Simulation summary

formula, space group, case, measured, theory, remark, result
ScHf5P6, No. 12, -, -, r2SCAN, -, hull distance 47 meV/atom; cohesive energy per atom 6.12 eV per atom; DOS(E_F) 0.37 per eV per atom; band value of the electronic specific heat coefficient 10.6 mJ/(mol K²); density 8.67 g/cm3; formation energy per atom including spin-orbit coupling -1.435 eV per atom
HfRhPdGa, No. 216, -, -, r2SCAN, -, hull distance 74 meV/atom; cohesive energy per atom 5.49 eV per atom; DOS(E_F) 0.59 per eV per atom; band value of the electronic specific heat coefficient 5.52 mJ/(mol K²); density 12.03 g/cm3; formation energy per atom including spin-orbit coupling -0.811 eV per atom
LaPd4Sn6, -, "(001) film, about 10 Å thick (on the ordered crystal's own axes)", -, PBEsol+DMFT, -, Sommerfeld constant 10.70 mJ/(mol K²)
PtSi, R-3m, -, "PtSi (MnP type, Pnma): density = 12.4 g/cm³; PtSi (Pnma): formation enthalpy = -120 kJ/mol, or -0.62 eV/atom (298.15 K)", r2SCAN, -, hull distance 61 meV/atom; cohesive energy per atom 5.80 eV per atom; DOS(E_F) 0.28 per eV per atom; band value of the electronic specific heat coefficient 1.32 mJ/(mol K²); density 11.46 g/cm3; formation energy per atom including spin-orbit coupling -0.615 eV per atom
NbVSe4, R3m, 2 + 2 superlattice, -, PBEsol+DMFT, -, Sommerfeld constant 20.418 mJ/(mol K²)
La2Zn6Si3, No. 189, -, -, r2SCAN, -, hull distance 0.0 meV/atom; cohesive energy per atom 3.27 eV per atom; DOS(E_F) 0.10 per eV per atom; band value of the electronic specific heat coefficient 2.5 mJ/(mol K²); density 6.14 g/cm3
Y3Ga3Cr2O12, No. 230, -, -, r2SCAN+U, -, S_vib(50 K) 12 J/(mol K); S_vib(100 K) 68 J/(mol K); S_vib(200 K) 212 J/(mol K); S_vib(298 K) 344 J/(mol K); S_vib(600 K) 642 J/(mol K); S_vib(1000 K) 884 J/(mol K)
Nb2RhIr9, No. 123, -, -, r2SCAN, -, hull distance 42 meV/atom; cohesive energy per atom 7.29 eV per atom; DOS(E_F) 0.73 per eV per atom; band value of the electronic specific heat coefficient 20.6 mJ/(mol K²); density 19.13 g/cm3; formation energy per atom including spin-orbit coupling -0.423 eV per atom
LaPt3Be2, No. 191, -, -, "r2SCAN, harmonic", -, "ω_upper/ω_lower of the lowest phonon gap (r2SCAN, 1 if none) 1.74; r2SCAN zero-point vibrational energy 39.6 meV/atom; phonon entropy at 298 K calculated with r2SCAN 197.4 J/(mol K)"
PtS (platinum(II) sulfide), No. 131, -, "heat capacity = 43.4 J/(mol K) (298.15 K), standard entropy = 55.1 J/(mol K) (298 K)", r2SCAN, -, mean linear expansion coefficient α at 300 K 3.897 ×10⁻⁶ K⁻¹; heat-capacity-weighted average of the mode Grüneisen parameters at 300 K 0.830; constant-pressure heat capacity at 300 K 43.32 J/(mol K); standard entropy at 298.15 K 55.94 J/(mol K)
LaRhAs, No. 109, -, -, PBEsol+DMFT, -, Sommerfeld constant 4.104 mJ/(mol K²)
LaCuO2, No. 194, -, "LaCuO2 (delafossite, R-3m): bulk modulus = 154 GPa (powder, 298 K, 3rd-order Birch-Murnaghan fit, high-pressure XRD)", first-order quasi-harmonic phonons in HSE06 (with r2SCAN's k-mesh correction), -, "coefficient of linear thermal expansion α_L at 300 K, averaged over directions (HSE06 hybrid functional) 4.9 ×10⁻⁶ K⁻¹; mean linear thermal expansion coefficient from 300 to 1000 K calculated with HSE06 5.9 ×10⁻⁶ K⁻¹; average Grüneisen parameter at 300 K (HSE06) 0.80; HSE06 thermal pressure coefficient at 300 K 1.54 MPa/K; K_R (300 K, HSE06) 103.6 GPa; isobaric molar heat capacity at 300 K using the HSE06 hybrid functional 84.4 J/(mol K)"
CaIrNi, No. 74, -, -, PBEsol+DMFT, -, Sommerfeld constant 7.068 mJ/(mol K²)
"non-crystalline Fe–Si–B–P (57 at.% Fe, 20 at.% Si, 5 at.% B and 18 at.% P)", -, -, -, r2SCAN, a learned potential made the glass, vibrational contribution to the entropy at 300 K 3.01 k_B per atom; zero-point energy 47.1 meV/atom
Mn12P5, I4/m, -, -, r2SCAN, -, hull distance 56 meV/atom; cohesive energy per atom 3.71 eV per atom; DOS(E_F) 0.39 per eV per atom; band value of the electronic specific heat coefficient 15.6 mJ/(mol K²); density 6.46 g/cm3
Ba3Bi2RuO9, No. 2, -, -, r2SCAN, -, S_vib(50 K) 56 J/(mol K); S_vib(100 K) 153 J/(mol K); S_vib(200 K) 320 J/(mol K); S_vib(298 K) 441 J/(mol K); S_vib(600 K) 684 J/(mol K); S_vib(1000 K) 870 J/(mol K)
Pd6AuZn5, No. 71, -, -, r2SCAN, -, hull distance 0.0 meV/atom; cohesive energy per atom 3.49 eV per atom; DOS(E_F) 0.21 per eV per atom; band value of the electronic specific heat coefficient 5.8 mJ/(mol K²); density 11.22 g/cm3; formation energy per atom including spin-orbit coupling -0.535 eV per atom
HfTiCoIn, No. 99, -, -, PBEsol+DMFT, -, Sommerfeld constant 14.452 mJ/(mol K²)
Ca4NF5, No. 71, -, -, r2SCAN, -, heat capacity C_v at 50 K 28 J/(mol K); heat capacity C_v at 100 K 101 J/(mol K); heat capacity C_v at 200 K 186 J/(mol K); heat capacity C_v at 298 K 217 J/(mol K); heat capacity C_v at 600 K 240 J/(mol K); heat capacity C_v at 1000 K 246 J/(mol K)
HfTiTa2Si2, No. 42, -, -, PBEsol+DMFT, -, Sommerfeld constant 6.822 mJ/(mol K²)
MoOI2Cl2, No. 1, -, -, PBEsol+DMFT, -, Sommerfeld constant 0.840 mJ/(mol K²)
Yb4Rh7Ge6, No. 229, -, -, r2SCAN, -, hull distance 12 meV/atom; cohesive energy per atom 4.97 eV per atom; DOS(E_F) 1.19 per eV per atom; band value of the electronic specific heat coefficient 47.9 mJ/(mol K²); density 10.64 g/cm3; formation energy per atom including spin-orbit coupling -0.904 eV per atom
AuCu2GaS4, Fmm2, -, -, PBEsol+DMFT, "doubtful: differences from other cells or methods may come from unequal k-meshes, smearings or other settings", Sommerfeld constant 17.432 mJ/(mol K²)
SrLaAgS3, No. 62, -, -, r2SCAN+rVV10, -, S_vib(50 K) 28.2 J/(mol K); S_vib(100 K) 79.2 J/(mol K); S_vib(200 K) 160.2 J/(mol K); S_vib(298 K) 215.4 J/(mol K); S_vib(600 K) 316.8 J/(mol K); S_vib(1000 K) 392.4 J/(mol K)
Ba2CuTaS6, No. 164, -, -, r2SCAN, -, hull distance 85 meV/atom; cohesive energy per atom 4.77 eV per atom; DOS(E_F) 0.29 per eV per atom; band value of the electronic specific heat coefficient 6.8 mJ/(mol K²); density 5.19 g/cm3; formation energy per atom including spin-orbit coupling -1.404 eV per atom
Sn4PTe2Se, P2/m, -, -, r2SCAN+rVV10, -, hull distance 63 meV/atom; cohesive energy per atom 3.35 eV per atom; DOS(E_F) 0.31 per eV per atom; band value of the electronic specific heat coefficient 5.92 mJ/(mol K²); density 6.36 g/cm3; formation energy per atom including spin-orbit coupling -0.204 eV per atom
Ta5Pd, No. 2, -, -, PBEsol+DMFT, -, Sommerfeld constant 10.878 mJ/(mol K²)
AlB2-type vanadium diboride, No. 191, spin-orbit: if heavy, Sommerfeld coefficient = 4.74 mJ/(mol K²), r2SCAN with the coupling to phonons, -, "Sommerfeld coefficient γ (r2SCAN, SOC-corrected where applicable) 3.79 mJ/(mol K²)"
Mg2Pd3Ag, P4/mmm, -, -, r2SCAN, -, hull distance 16 meV/atom; cohesive energy per atom 3.63 eV per atom; DOS(E_F) 0.24 per eV per atom; band value of the electronic specific heat coefficient 3.36 mJ/(mol K²); density 8.37 g/cm3
Ba4Sr3Ca2, No. 12, -, -, r2SCAN, -, hull distance 12 meV/atom; cohesive energy per atom 1.97 eV per atom; DOS(E_F) 0.61 per eV per atom; band value of the electronic specific heat coefficient 13.05 mJ/(mol K²); density 2.85 g/cm3
Cd15ZnO16, No. 229, element: Zn, -, "r2SCAN, harmonic", -, "ω_upper/ω_lower of the lowest phonon gap (r2SCAN, 1 if none) 1; r2SCAN zero-point vibrational energy 42.5 meV/atom; phonon entropy at 298 K calculated with r2SCAN 896 J/(mol K); Zn phonon band center from r2SCAN 132 cm^-1; Zn-sublattice mean force constant at the r2SCAN level 78 N/m; r2SCAN rms vibrational amplitude of Zn per Cartesian direction at 0 K 0.0467 Å"
La8PdSn2, No. 12, -, -, r2SCAN, -, hull distance 44 meV/atom; cohesive energy per atom 4.35 eV per atom; DOS(E_F) 0.92 per eV per atom; band value of the electronic specific heat coefficient 23.9 mJ/(mol K²); density 6.72 g/cm3; formation energy per atom including spin-orbit coupling -0.523 eV per atom